Computed values

formula & space group & case & functional & remark & result & lab value \\
\hline
rhombohedral BiSbIn2O6 & R3 & - & r2SCAN & - & E_f -1.57 eV per atom & - \\
rhombohedral Ca2SeI2 & R-3m & - & rev-vdW-DF2 & - & E_f -1.83 eV per atom & - \\
cubic TiS2 & Fd-3m & electrons & HSE06 + SOC & - & thermoelectric power (TEP) at 600 K with doping of 1e+19 per cubic centimetre -229 μV/K; thermoelectric power (TEP) at 600 K with doping of 1e+20 per cubic centimetre -129 μV/K; thermoelectric power (TEP) at 600 K with doping of 1e+21 per cubic centimetre -53 μV/K & - \\
Mg5Ag6Au & Immm & - & r2SCAN & - & abs. cross section per particle volume (small sphere in water, 400–700 nm) 18 μm²/μm³; abs. cross section per particle volume (small sphere in water, 700–1350 nm) 1.4 μm²/μm³ & - \\
BaCaSn3 & Cmcm & - & r2SCAN & - & mean atomic volume 34.2 A^3/atom & BaCaSn3 (Cmce): volume 32.46 Å³/atom (293 K, diffraction) \\
a-Nb0.7Ga0.3O2.2/Si insulator-semiconductor interface & - & - & r2SCAN with hybrid band edges & a learned potential made the glass; this method failed its lab check & conduction band discontinuity (insulator relative to the semiconductor) 0.532 eV; valence band discontinuity (barrier for holes) 4.018 eV & - \\
tetragonal BaSr2SnC & P4/mmm & - & MACE-MPA-0 (machine-learned potential) & doubtful: it relaxed to a cell whose proportions differ from the given one's by over 8% & Hill shear modulus 16.84 GPa; VRH Young's modulus 41.20 GPa; elastic stiffness c11 50.55 GPa; elastic stiffness c12 13.07 GPa; elastic stiffness c13 11.58 GPa; elastic stiffness c33 49.86 GPa & - \\
B4 ZnO & - & Si_Zn-Va_O pair & r2SCAN & - & metastable (+3/+2) triple donor level above the valence band 0.20 eV & - \\
tetragonal Ti4NbIn3 & I4/mmm & - & r2SCAN & - & abs. cross section per particle volume (small sphere in water, 400–700 nm) 14 μm²/μm³; abs. cross section per particle volume (small sphere in water, 700–1350 nm) 3.7 μm²/μm³ & - \\
trigonal Sr3Li2Mg2P4 & P-3m1 & - & PET-OMAD-S (machine-learned potential) & - & Hill shear modulus 37.06 GPa; VRH Young's modulus 88.53 GPa; elastic stiffness c11 103.4 GPa; elastic stiffness c12 25.64 GPa; elastic stiffness c13 27.36 GPa; elastic stiffness c33 72.11 GPa & - \\
rocksaline MgMoN2(0001)/TiO2(110) [P4_2/mnm] stack & - & - & r2SCAN+rVV10 & - & work of interfacial separation 1.83 J/m²; shortest nearest-neighbour distance across the interface 2.08 Å; interface dipole (ID) -1.70 eV & - \\
monoclinic Na2Pb3HfS6 & C2/m & - & r2SCAN shifted to the HSE06 gap + SOC & - & theoretical blueshift of the absorption onset from the bandgap 0.37 eV; direct-transition absorption onset at α = 10 × 10⁴ cm⁻¹ 2.67 eV; direct absorption coefficient at 589 nm 0.92 per μm; ideal PCE at 0.5 μm absorber thickness (direct transitions only) 17.8 % & - \\